First-principles data

Zr2Ni4InAl (P-3m1, trigonal) was studied in r2SCAN meta-GGA, where its resistivity times mean free path along worst axis equals 13.8 ×10⁻¹⁶ Ω m². NbMoSi2C4 (P3m1, trigonal) (at 4 GPa) was studied in DFT (PBEsol), where its lowest optical phonon at the zone centre (negative if imaginary) equals 67.50 cm⁻¹. Sr2Cu2ThSe5 (C2/m, monoclinic) was studied in AMSET without the carriers' screening of phonons (r2SCAN's bands fitted to HSE06's, with spin-orbit coupling), where its share of polar phonons in the pure crystal's scattering of holes at 600 K equals 99 %, its ratio of the best axis's peak power factor with holes at 600 K by AMSET to the worst axis's at that doping equals 4.1, its peak power factor with holes at 600 K by AMSET along the best axis equals 8.3 μW/(cm K²), its conductivity with 10¹⁹ holes per cm³ at 600 K by AMSET equals 5 S/cm and its mobility with 10¹⁹ holes per cm³ at 600 K by AMSET equals 3 cm²/(V s). In3Sn4Bi (Pmn2_1, orthorhombic) was studied in r2SCAN meta-GGA, where its mean Bader basin volume (In) equals 26.6 Å³, its mean Bader basin volume (Sn) equals 29.0 Å³ and its mean Bader basin volume (Bi) equals 33.0 Å³. Neutral Zn_Mg in Mg2HgZn2Te5 (Imm2, orthorhombic) (30-atom cell) was studied in HSE06 hybrid DFT, where its mean outward shift of the defect site's first shell of neighbours equals -0.100 Å and its largest shift of a host atom equals 0.111 Å. chalcopyrite AgFeSe2 was studied in r2SCAN meta-GGA (remark: in its own antiferromagnetic order), where its net moment equals 0.00 μB per atom. Within r2SCAN meta-GGA, Ba2AlSn2 (C2/m, monoclinic) is found to have a plasma frequency of 2.31 eV, a rms Fermi velocity of 4.09 ×10⁵ m/s, a resistivity times mean free path of 40.2 ×10⁻¹⁶ Ω m², a lowest plasma frequency of 1.03 eV, a highest plasma frequency of 3.50 eV and a resistivity times mean free path along best axis of 18.4 ×10⁻¹⁶ Ω m². Tl2MnSnTe4 (I-42m, tetragonal) was studied in r2SCAN+rVV10, where its rms displacement along one axis at 298 K (Tl) equals 0.203 Å, its rms displacement along one axis at 298 K (Mn) equals 0.151 Å, its rms displacement along one axis at 298 K (Sn) equals 0.129 Å and its rms displacement along one axis at 298 K (Te) equals 0.134 Å. SrCa3Te4 (Cmmm, orthorhombic) was studied in r2SCAN+rVV10, where its bulk over shear modulus equals 1.54, its longitudinal sound speed equals 4.09 km/s, its transverse sound speed equals 2.41 km/s, its mean sound speed equals 2.67 km/s, its Debye temperature equals 248 K and its minimum lattice thermal conductivity equals 0.48 W/(m K). Ga3BAs4 (R3m) was studied in r2SCAN0, where its computed band gap equals 1.56 eV. Cs2AgNiCl6 (I4/mmm) was studied in r2SCAN+U+rVV10, where its site moments (Ag) equals -0.28 μB and its site moments (Ni) equals 1.56 μB. Within r2SCAN meta-GGA, Ag2CuPuO6 (C2/m, monoclinic) is found to have a states at Fermi level with spin-orbit coupling of 0.24 per eV per atom. Within HSE06 hybrid DFT, Zr2N2Se (P6_3/mmc, hexagonal) is found to have a net moment of 0.00 μB per atom. Pd3Tl2S2 (R-3m, rhombohedral) was studied in r2SCAN meta-GGA, where its root-mean-square Fermi velocity equals 3.63 10⁵ m/s, its plasma frequency along a equals 2.94 eV, its plasma frequency along b equals 2.94 eV and its plasma frequency along c equals 2.70 eV. Within r2SCAN meta-GGA, Y2RuGaC (P4/mmm) is found to have a reflectance (450 nm) of 59 %, a reflectance (550 nm) of 52 %, a reflectance (633 nm) of 54 % and a reflectance (650 nm) of 54 %. Within r2SCAN+U, Bi6CoO8(SO4)2 (C2) is found to have an energy above hull of 0.0 meV/atom, a density of 7.48 g/cm³ and a formation energy with spin-orbit coupling of -1.425 eV/atom. Within HSE06 hybrid DFT, Sc2CF2 (R-3m) is found to have a computed band gap of 1.82 eV. Within r2SCAN + SOC, Zr3FeZn2 (P4/mmm, tetragonal) is found to have an orbital moments (spins along c, Fe) of 0.034 μB. CaCd2Sb2 (P-3m1, trigonal) was studied in r2SCAN meta-GGA, where its lattice thermal conductivity along a at 300 K by the Boltzmann equation in r2SCAN equals 2.13 W/(m K), its lattice thermal conductivity along b at 300 K by the Boltzmann equation in r2SCAN equals 2.13 W/(m K), its lattice thermal conductivity along c at 300 K by the Boltzmann equation in r2SCAN equals 1.56 W/(m K), its free path beyond which half of the heat is carried at 300 K by the Boltzmann equation in r2SCAN equals 35.7 nm, its mean lattice thermal conductivity with one isotope of each element at 300 K by the Boltzmann equation in r2SCAN equals 1.94 W/(m K) and its share of the heat-carrying phonons' scattering that is by four-phonon collisions at 300 K by the Boltzmann equation in r2SCAN equals 14.3 %. In the lab, it shows a thermal conductivity of 1.06 W/(m K) (295 K, less the electrons' part, measured total less a negligible Wiedemann-Franz part). Within r2SCAN0, calcium hydride (Fm-3m, cubic) (+1% biaxial strain in the (001) plane) is found to have a volume of 13.5 Å³ per atom. In experiments on unstrained CaH2 (Pnma), the volume is 11.98 Å³/atom (diffraction). Within OFR2, Fe4AlGe (P3m1, trigonal) is found to have a volume of 11.3 Å³ per atom. Mg2ScNb3N6 (C2/m, monoclinic) was studied in r2SCAN meta-GGA, where its states at the Fermi level equals 0.36 per eV per atom. Cs3Au3P2 (R-3m) was studied in rev-vdW-DF2, where its computed smallest direct gap equals 1.293 eV. CsYTlInI6 (R3, rhombohedral) was studied in r2SCAN meta-GGA, where its density equals 4.318 g/cm³, its mean distance to the nearest neighbour equals 3.200 Å, its lattice constant a equals 8.651 Å, its lattice constant c equals 23.18 Å, its mean distance from Tl to its 6 nearest neighbours equals 3.514 Å and its mean distance from In to its 6 nearest neighbours equals 3.469 Å. Within GAM, CuAlS2 (P63/mmc) is found to have a lowest optical phonon at the zone centre (negative if imaginary) of 28.11 cm⁻¹, a mean electronic relative permittivity of 6.124 and a long-wavelength refractive index (mean over directions) of 2.475. Experimentally, CuAlS2 (chalcopyrite, I-42d) has a refractive index of 2.4. Within r2SCAN meta-GGA, ThCd3 (P63/mmc) is found to have a states at the Fermi level per eV per atom of its element (Th 6d) of 0.87, a states at the Fermi level per eV per atom of its element (Th 5f) of 0.31 and a states at the Fermi level per eV per atom of its element (Cd 4d) of 0.009. Within HSE06 hybrid DFT, Ca_i in a-SiNO (atomic ratio Si:N:O = 40:40:20) (mean over sites) (remark: this method missed its lab check in oxides; a learned potential made the glass; only 2 of 6 sites gave a value) is found to have a vertical level above valence band (charge +2 to +1) of 3.74 eV and a vertical level below conduction band (charge +2 to +1) of 0.93 eV. CsAgO2 (C2/c, monoclinic) (on the lattice of RbAgO2) was studied in HSE06 hybrid DFT, where its computed band gap equals 2.83 eV. Within r2SCAN+rVV10, CsLi2BaCl5 (P4/mmm, tetragonal) is found to have a field gradient Vzz (Cs) of 4.82 ×10²¹ V/m², a field gradient's asymmetry (Cs) of 0.00, a quadrupole coupling size (Cs) of 0.400 MHz, a highest NQR line (Cs) of 0.086 MHz, a field gradient Vzz (Li) of 0.007 ×10²¹ V/m² and a field gradient's asymmetry (Li) of 0.00. Mo2TcO8 (C2/m, monoclinic) was studied in r2SCAN+U, where its net moment per magnetic atom with spins free to turn equals 0.00 μB. Within r2SCAN+rVV10, Cs2HgNiCl6 (I4/mmm, tetragonal) is found to have a density of 4.69 g/cm³, an energy above competing phases of 33 meV/atom and a cohesive energy of 3.07 eV/atom. Within r2SCAN meta-GGA, CoRh6Pt (P4/mmm) is found to have a states at Fermi level with spin-orbit coupling of 1.08 per eV per atom and a cohesive energy with spin-orbit coupling of 5.17 eV/atom.